Calculated properties

ordered Ga₀.₅In₀.₅N (R-3m) by PBEsol → density 8.030 g/cm³, mean distance to the nearest neighbour 2.202 Å, lattice constant a 3.139 Å, lattice constant c 30.91 Å, mean distance from the In site to its 6 nearest neighbours 2.286 Å
Hf2GeWN6 (R3) by r²SCAN → density 10.05 g/cm³, cohesive energy 6.19 eV/atom
tetragonal CrB by PBEsol → density 6.418 g/cm³, mean distance to the nearest neighbour 1.953 Å, lattice constant a 2.892 Å, lattice constant c 15.54 Å, mean distance from the Cr site to its 7 nearest neighbours 2.166 Å; vs observed: density = 6.14 g/cm³ (tetragonal), a = 2.94, c = 15.72 Å (MoB type (low-temperature modification))
TaWGe (P3m1) by PBEsol → density 14.29 g/cm³, mean distance to the nearest neighbour 2.646 Å, lattice constant a 3.157 Å, lattice constant c 5.888 Å, mean distance from the Ge site to its 6 nearest neighbours 2.689 Å
Cs₂AgScF₆ (Fm-3m) by r²SCAN → density 4.90 g/cm³, energy above competing phases -21 meV/atom, cohesive energy 4.57 eV/atom
LaInSn₂ (P4/mmm) by r²SCAN → density 7.42 g/cm³, energy above competing phases -10 meV/atom, states at Fermi level 0.46 per eV per atom
Na4NiOF4 (Cm) by r2SCAN+U → density 3.51 g/cm³
monoclinic HfO₂ by r²SCAN → density 10.24 g/cm³, mean distance to the nearest neighbour 2.066 Å, lattice constant a 5.093 Å, lattice constant b 5.159 Å, lattice constant c 5.270 Å, β of the conventional cell 99.49 °; vs observed: density = 10.3 g/cm³ (monoclinic, powder), a = 5.117, b = 5.175, c = 5.291 Å (on the paper's own axes)
MnFeF₄ (P-4m2) by r2SCAN+U → density 4.56 g/cm³, energy above competing phases 51 meV/atom
Pu₄Ru₃Hg₂ (P-3m1) by PBE → density 14.59 g/cm³, energy above competing phases 47 meV/atom, cohesive energy 3.90 eV/atom, states at Fermi level 2.84 per eV per atom
Ta3Fe3BP2 (P-62m) by r²SCAN → density 11.63 g/cm³, energy above competing phases 98 meV/atom, cohesive energy 6.24 eV/atom, states at Fermi level 0.47 per eV per atom
NbCuGa (Cmcm) by r²SCAN → density 8.73 g/cm³, energy above competing phases -25 meV/atom, cohesive energy 4.71 eV/atom, states at Fermi level 0.32 per eV per atom
RbNaSiO₃ (Pc) by PBEsol → density 3.38 g/cm³
Cu₂AuTaTe₄ (P-42m) by r2SCAN+D3 → density 7.83 g/cm³, energy above competing phases -7 meV/atom
NaIrSi₃ (I4mm) by r²SCAN → density 5.98 g/cm³, cohesive energy 4.72 eV/atom, states at Fermi level 0.33 per eV per atom
Cs3Au5Zn (P4/mmm), no spin by PBE → density 5.94 g/cm³, cohesive energy 2.23 eV/atom, states at Fermi level 0.15 per eV per atom